Computed values

Task: estimate the r2SCAN+U result for BiCoF8 in Cmmm.
Answer: total magnetic moment per atom 0.00 μB/atom

Task: estimate the HSE result for MnCs₂GeCl₆ in Amm2.
Answer: calculated Eg^dir 2.78 eV

Q: What does B3LYP give for Cs3BrI2 in I4/mmm (-1.5% biaxial strain in the (001) plane)?
A: The calculated band gap is 5.39 eV.

Q: What does r2SCAN+rVV10 give for Si₉Sb in R3m?
A: The total magnetic moment per atom is 0.00 μB/atom.

Q: What does r²SCAN give for TiNiSi-type OsNbSi?
A: The crystal density is 11.55 g cm⁻³, the energy relative to competing phases is -138 meV per atom, the crystal binding energy relative to isolated atoms is 7.04 eV/atom and the electronic DOS g(EF) is 0.64 per eV per atom.

Q: What does r2SCAN+U give for V₂CrO₆ in P4₂/mnm?
A: The crystal density is 4.72 g cm⁻³, the energy relative to competing phases is 40 meV per atom and the electronic DOS g(EF) is 0.08 per eV per atom.

Task: estimate the GGA-PBEsol result for zinc-blende cadmium sulfide in F-43m ((001) plane strained biaxially by +3%).
Answer: softest optical mode frequency at q = 0 (negative if unstable) 218.5 cm^-1

Q: What does r²SCAN give for MoTi₄GeB₂ in I4/mcm?
A: The crystal density is 5.91 g cm⁻³, the energy relative to competing phases is -16 meV per atom, the crystal binding energy relative to isolated atoms is 5.81 eV/atom and the electronic DOS g(EF) is 0.65 per eV per atom.

Task: estimate the r²SCAN result for Mg4Ni3Zn3 in P63/mmc.
Answer: crystal density 5.19 g cm⁻³, energy relative to competing phases 6 meV per atom, crystal binding energy relative to isolated atoms 2.75 eV/atom and electronic DOS g(EF) 0.40 per eV per atom

Task: estimate the PBEsol+DMFT at 600 K with a fixed double counting result for LaCo4B in P6/mmm (double counting: fixed, kelvin: 600).
Answer: share of the density of states projected onto magnetic ions at the poorer gap edge in dynamical mean-field theory (0 if there is no gap or a wide band sets it) 0.0 %

Q: What does LDA give for Pt₂Mo in Immm (compare: mixture)?
A: The calculated Kohn–Sham gap in the local-density approximation (LDA) is 0.00 eV.

Q: What does r²SCAN give for CoMgGe₂ in Pnma?
A: The crystal density is 6.24 g cm⁻³, the energy relative to competing phases is 146 meV per atom, the crystal binding energy relative to isolated atoms is 3.59 eV/atom and the electronic DOS g(EF) is 0.43 per eV per atom.

Task: estimate the PET-MAD-S 1.6+D3(BJ) (machine-learned potential) result for an atomically thin sheet of indium monoselenide in R3m (2 monolayers).
Answer: cleavage energy Ecl 0.31 J/m^2

Q: What does r²SCAN give for Cu₂Y₂I in P-6m2?
A: The crystal density is 5.88 g cm⁻³, the energy relative to competing phases is 15 meV per atom, the crystal binding energy relative to isolated atoms is 4.07 eV/atom and the electronic DOS g(EF) is 0.38 per eV per atom.

Q: What does PET-OMAD-S (machine-learned potential) give for AlGa₂N₃ in I-4m2?
A: The ΔEf is -0.90 eV/atom.

Q: What does r2SCAN+rVV10 give for an atomically thin sheet of GeBi₂Te₄ in R-3m (1-layer slab)?
A: The cleavage energy Ecl is 0.29 J/m^2.

Q: What does r²SCAN give for PaB2 in P6/mmm?
A: The crystal density is 11.69 g cm⁻³, the energy relative to competing phases is -125 meV per atom, the crystal binding energy relative to isolated atoms is 6.94 eV/atom and the electronic DOS g(EF) is 0.49 per eV per atom.

Task: estimate the r²SCAN result for ZnMn₂P₂ in P4₂/nmc.
Answer: crystal density 4.39 g cm⁻³, energy relative to competing phases 16 meV per atom and crystal binding energy relative to isolated atoms 3.39 eV/atom

Q: What does r²SCAN give for the (01-15) facet of Re₄As₆Se₃ in R3m?
A: The surface energy γ is 1.07 J/m^2.

Task: estimate the r2SCAN+U result for Th₂EuSrP₄ in I-4m2.
Answer: ΔE(2+ → 3+) 0.44 eV per ion and volume contraction on going from the divalent to the trivalent state 4.5 %

Q: What does r2SCAN+rVV10 give for HfSeI₂ in Pnma?
A: The average electron effective mass is 0.90 m_0.

Q: What does r2SCAN+rVV10 give for Cs3TlV2O6F2 in P-3m1?
A: The crystal density is 4.83 g cm⁻³ and the crystal binding energy relative to isolated atoms is 4.92 eV/atom.

Q: What does r²SCAN give for D023 HfAl3 in I4/mmm?
A: The line resistivity at 8 nm linewidth and 300 K (square cross-section, r2SCAN) is 26.5 μΩ·cm.

Q: What does LDA give for inverse perovskite InSc₃N?
A: The V/N is 16.6 Å³ per atom.
In the lab, it shows a volume of 17.60 Å³/atom (diffraction).